[r2SCAN+rVV10 with HSE06 band edges] ordered Mg0.4Cd0.6Se in No. 119, magnesium on the cadmium site (MgCd), 2a site (0, 0, 0), most favorable growth conditions for the defect: formation energy with Fermi level in mid gap = 0.01 eV
[r2SCAN+rVV10] NaMnCl4 in No. 15: barrier to sliding = 2.06 meV/Å²
[DFT-PBEsol] InB3N4 in No. 215, at p = 6 GPa: lowest optical phonon at the zone centre (negative if imaginary) = 273.2 cm⁻¹, mean lattice thermal conductivity at 300 K = 21.68 W/(m K), mean lattice thermal conductivity at 300 K with a single isotope of each element = 21.93 W/(m K)
[DFT-r2SCAN] AuRh2Te4 in No. 12: formation energy = -0.29 eV/atom
[DFT-r2SCAN] BiZn2VO6 in P-1, at 300 K: lattice thermal conductivity within one 100 nm grain (a) = 1.5 W/(m K), lattice thermal conductivity within one 100 nm grain (b) = 1.6 W/(m K), lattice thermal conductivity within one 100 nm grain (c) = 1.2 W/(m K)
[DFT-r2SCAN] Bi2CuPtO6 in No. 14, evaluated at temperature T = 600 K: cubic forces at classical thermal displacements percent of harmonic = 22, four phonon percent of heat carrying phonons scattering = 9, tunnelling percent of conductivity = 18
[DFT-PBEsol] zircon-type LuVO4 in I41/amd: lattice constant a = 7.007 Å, lattice constant c = 6.176 Å; vs experiment: a = 7.023, c = 6.231 Å (298 K, diffraction)
[r2SCAN shifted to the HSE06 gap] Li3IrH6 in No. 62: onset of direct absorption at 1 per μm = 4.61 eV, calculated onset above band gap = 0.45 eV, onset of direct absorption at 10 per μm = 5.33 eV, direct absorption at 589 nm = 0.00 per μm, efficiency of an ideal solar cell 0.5 μm thick by direct absorption = 0.0 %
[r2SCAN+rVV10] SrAuSbSe3 in No. 11: reflectance (450 nm) = 40 %, reflectance (550 nm) = 38 %, reflectance (633 nm) = 36 %, reflectance (650 nm) = 36 %
[r2SCAN + SOC] AuSbS2 in No. 166: valence spin splitting = 0.00 meV, valence spin splitting coefficient α = 0.00 eV Å, conduction spin splitting = 0.00 meV, conduction spin splitting coefficient α = 0.00 eV Å
[DFT-HSE06] Y2Ru4BCP2 in No. 12 (remark: doubtful: it includes the strain energy of another functional's geometry): energy of mixing from YRu2CP and YRu2BP in the Cmcm structure = -1.839 meV/atom
[DFT-r2SCAN] Cu3Ti2Ta2O12 in No. 12: net magnetic moment = 0.00 μB/atom
[r2SCAN+U] KCoP3O9 in P-6c2: mean spins with what they induce (Co) = 3 μB
[PET-OMat-S (machine-learned potential)] Mg2GdPt9 in R-3m: volume = 18.0 Å³/atom
[PET-OMAD-S (machine-learned potential)] Ba2AgIn7 in No. 115: formation energy = -0.37 eV/atom
[DFT-r2SCAN] Au8Ga2Si in No. 12: reflectance (450 nm) = 71 %, reflectance (550 nm) = 72 %, reflectance (633 nm) = 75 %, reflectance (650 nm) = 74 %
[r2SCAN+rVV10] film of hexagonal Co(0001) on cubic SrZrO3(100): shortest distance across = 1.98 Å, interface dipole = 1.82 eV
[HSE06 + SOC] Ca3SnF2 in No. 63: undoped Seebeck coefficient (a, 900 K) = -68 μV/K, undoped Seebeck coefficient (b, 900 K) = -421 μV/K, undoped Seebeck coefficient (c, 900 K) = -705 μV/K
[r2SCAN+rVV10] C8H5F3O2 in P21/c: distance to the next valence band = 0.00 eV
[r2SCAN+U shifted to the HSE06 gap] LiBiMnF6 in No. 163: onset of direct absorption at 1 per μm = 5.08 eV, calculated onset above band gap = 0.21 eV, onset of direct absorption at 10 per μm = 5.38 eV, direct absorption at 589 nm = 0.00 per μm, efficiency of an ideal solar cell 0.5 μm thick by direct absorption = 0.0 %
[DFT-HSE06] Na3(SeO4)F in No. 215: calculated band gap = 6.21 eV
[r2SCAN+U] Ce2Si2O7 in P21/c: elastic constant (C11) = 136 GPa, elastic constant (C12) = 54.9 GPa, elastic constant (C13) = 47.3 GPa, elastic constant (C22) = 155 GPa, elastic constant (C23) = 76.4 GPa, elastic constant (C33) = 170 GPa
[r2SCAN with HSE06 band edges] wolframite-type MgWO4 in P2/c, Li on Mg's site (remark: further charges may be stable): unpaired electrons (charge 0) = 1, unpaired electrons (charge -1) = 0.00
[DFT-HSE06] ScHfN2 in No. 194 (remark: doubtful: it includes the strain energy of another functional's geometry): formation energy = -1.91 eV/atom
[r2SCAN+rVV10] film of hexagonal Nb4AlC3(0001) on monoclinic CuAl(11-2): work of separation = 3.65 J/m², shortest distance across = 2.56 Å, contact potential = 0.167 eV
[r2SCAN+rVV10] RbNaThSe3 in No. 11: quadrupole coupling size (Na) = 0.692 MHz, highest NQR line (Na) = 0.399 MHz, field gradient Vzz (Th) = 12.7 ×10²¹ V/m², field gradient's asymmetry (Th) = 0.09, quadrupole coupling size (Th) = 956 MHz, highest NQR line (Th) = 286 MHz
[r2SCAN+U] melilite-type Sr2CoGe2O7, (001) surface, on: cation: adsorption energy of NH3 on a metal or metalloid ion = -0.83 eV
[r2SCAN+rVV10] Au(001) on top of LaScO3(100) (orthorhombic perovskite type): spacing = 2.07 Å
[r2SCAN+rVV10] Li2YPuTe4 in No. 10: nearest neighbours (Li–Te) = 3.03 Å, nearest neighbours (Y–Te) = 3.08 Å, nearest neighbours (Pu–Te) = 3.12 Å
[r2SCAN+U+rVV10] NaTi2I6 in No. 5: mean Bader basin volume (Na) = 10.1 Å³, mean Bader basin volume (Ti) = 12.7 Å³, mean Bader basin volume (I) = 47.2 Å³
[DFT-r2SCAN] YHfCo4 in No. 216: mean Bader charge (Y) = 1.46 e, mean Bader charge (Hf) = 1.34 e, mean Bader charge (Co) = -0.70 e
[DFT-PBEsol] BaMn2PSb in No. 107, lattice parameters set to BaMn2PAs values: net magnetic moment = 0.63 μB/atom